Se1 Sr6 Te5 (C2/m, no. 12); r2SCAN and r2SCAN+rVV10; electronic permittivity: 5.28; ionic permittivity: 5.12; refractive index: 2.30; birefringence: 0.001; reflectance below the gap: 0.155; electronic polarisability: 60.5 Å³ per formula unit
rubidium hexaiodotellurate(IV) (Fm-3m, no. 225); B3LYP; volume: 50.3 Å³/atom
Mg1 O10 P2 Ti2 (P2_1/c, no. 14), at T = 600 K; r2SCAN; median free path (heat carriers): 11 nm; median speed (heat carriers): 3.7 km/s; median lifetime (heat carriers): 2.6 ps
Ca2 Ni5 Zn12 (R-3m, no. 166); r2SCAN; absorption of a small sphere in water (400 to 700 nm): 18 μm²/μm³; absorption of a small sphere in water (700 to 1350 nm): 4.3 μm²/μm³
Ir1 Na1 S1 Se1 (R3m, no. 160); LDA; formation energy: -0.69 eV/atom
RbBiS2 (R-3m); r2SCAN+rVV10 and r2SCAN; electron Frohlich coupling: 1.60; electron polaron binding: 41 meV; electron polaron mass: 0.38 m_e; mean longitudinal polar phonon: 26 meV
galena (PbS) (Fm-3m); r2SCAN and r2SCAN+rVV10; static dielectric constant: 194.0; vs observed: static permittivity 169 (rock salt)
In1 Ru3 Sc2 (Cmmm, no. 65); r2SCAN; shear modulus: 69.4 GPa; Young's modulus: 182 GPa; Poisson ratio: 0.31; density: 8.62 g/cm³; hydrostatic bulk modulus: 162 GPa; universal anisotropy index: 0.03
zinc germanium dinitride (R-3m, no. 166); PET-OMat-S (machine-learned potential); bulk modulus: 193 GPa
sodalite-type Sr4Al6O12Te; GW (G0W0 from r2SCAN); calculated least direct gap: 4.99 eV; quasiparticle weight at valence top: 0.80; quasiparticle weight at conduction bottom: 0.85; calculated band gap with spin-orbit coupling: 4.81 eV; calculated least direct gap with spin-orbit coupling: 4.81 eV
Ni1 Np3 O12 Tl2 (C2/m, no. 12); r2SCAN; nearest neighbours (Np–O): 1.86 Å; nearest neighbours (Ni–O): 2.00 Å; nearest neighbours (Tl–O): 2.85 Å
Nb2 Re3 Ta2 W1 (Pn-3m, no. 224), (221) face; r2SCAN; surface energy: 3.56 J/m2
Cs1 O8 Te3 Y1 (R-3, no. 148); BLYP; calculated band gap: 3.40 eV
vanadium monoarsenide (P6_3/mmc, no. 194); r2SCAN+rVV10; volume: 16.1 Å³/atom
Nb2 Pd3 Se8 (Pbam, no. 55), bromine at the selenium position, lattice site 4h, frac. coords 0.07 0.38 0.5, in the growth limit where the defect forms most readily; r2SCAN with HSE06 band edges (remark: further charges may be stable); formation energy with Fermi level in mid gap: 0.39 eV
AgCoF3 (C2/m); r2SCAN+U; gap slope with pressure: -7.8 meV/GPa; calculated gap slope with log volume: 0.46 eV; log moment slope with log volume: 0.04; hydrostatic bulk modulus: 58.3 GPa
Li7 O6 Ta1 (R3, no. 146), ε_[0001] = -2.4%, uniaxial; PET-MAD-S 1.6+D3(BJ) (machine-learned potential); volume: 8.9 Å³/atom
Ba2 Mn1 Te3 (Pnma, no. 62); r2SCAN+rVV10 and HSE06; strongest infrared line: 105 cm-1; strongest infrared line's intensity: 152 km/mol; total infrared intensity: 852 km/mol; highest polar longitudinal frequency: 201 cm-1
FeRh5Zn2 (I4/mmm); r2SCAN; log moment slope with log volume: 0.62; hydrostatic bulk modulus: 215 GPa
Sc3Co2Pd (P4/mmm), neutral Co-on-Pd antisite, 24-atom cell, from the pure elements; PBEsol; formation energy: 1.28 eV
Au1 Cu2 Pd2 (C2/m, no. 12); r2SCAN; field gradient Vzz (Pd): -0.31 ×10²¹ V/m²; quadrupole coupling size (Pd): 5.01 MHz; highest NQR line (Pd): 1.44 MHz; field gradient Vzz (Cu): 0.79 ×10²¹ V/m²; field gradient's asymmetry (Cu): 0.52
SrZnCo2F8 (P2/m); r2SCAN+U; distance to the next valence band of its spin: 0.00 eV
alpha-P3N5 (C2/c); r2SCAN; calculated least direct gap slope with log volume: -4.32 eV; hydrostatic bulk modulus: 150 GPa; vs observed: P3N5 (Imm2): bulk modulus 130.3 GPa (powder, high-pressure XRD)
Ir2 Ti1 (C2/m, no. 12); r2SCAN; shear modulus: 158 GPa; Young's modulus: 400 GPa; Poisson ratio: 0.27; density: 16.5 g/cm³; hydrostatic bulk modulus: 287 GPa; universal anisotropy index: 0.43